First-principles data

compound & symmetry & case & method & mean atomic volume [Å³/atom] & experimental value \\
\hline
Hf15In4Al & P4/mmm & - & r²SCAN & 21.2 & - \\
Mg$_{2}$WPt$_{3}$ & P4/mmm & - & SOGGA & 15.2 & - \\
MnAuZn$_{2}$ & Fm$\bar{3}$m & - & r²SCAN & 14.9 & - \\
zirconium tungstate (ZrW$_{2}$O$_{8}$) & P2$_{1}$/m & - & r2SCAN+rVV10 & 12.5 & ZrW2O8 (P213): volume 17.44 Å³/atom (diffraction) \\
Ag$_{8}$SF$_{6}$ & R$\bar{3}$ & +1.5% biaxial strain in the (10-10) plane & PET-MAD-S 1.6 (machine-learned potential) & 16.1 & - \\
BaMnUO$_{6}$ & P312 & - & r2SCAN+U & 15.8 & - \\
hydrogen iodate (HIO$_{3}$) & P2$_{1}$2$_{1}$2$_{1}$ & - & r2SCAN+D4 & 12.2 & volume 12.29 Å³/atom (diffraction) \\
Fe$_{5}$Co$_{2}$ & C2/m & - & EAM (force field) & 11.5 & - \\